Al₃Zr₅C (space group P6₃/mcm, #193) by r2SCAN => zero-point volume expansion 0.38 % of volume, V(300 K) 18.88 Å^3/atom, crystal density (300 K) 5.37 g/cm3, static bulk modulus 108 GPa, bulk modulus at 0 K 107 GPa, bulk modulus at 300 K 106 GPa
famatinite Cu₃SbS₄ by r2SCAN => zero-point volume expansion 0.66 % of volume, V(300 K) 19.62 Å^3/atom, crystal density (300 K) 4.66 g/cm3, static bulk modulus 76 GPa, bulk modulus at 0 K 74 GPa, bulk modulus at 300 K 72 GPa; vs expt.: volume 19.55 Å³/atom (diffraction), density 4.687 g/cm³ (famatinite, 299 K, X-ray density)
half-Heusler BiCuMg (space group F4̄3m, #216) by r2SCAN => zero-point volume expansion 0.56 % of volume, V(300 K) 21.81 Å^3/atom, crystal density (300 K) 7.53 g/cm3, static bulk modulus 64 GPa, bulk modulus at 0 K 63 GPa, bulk modulus at 300 K 60 GPa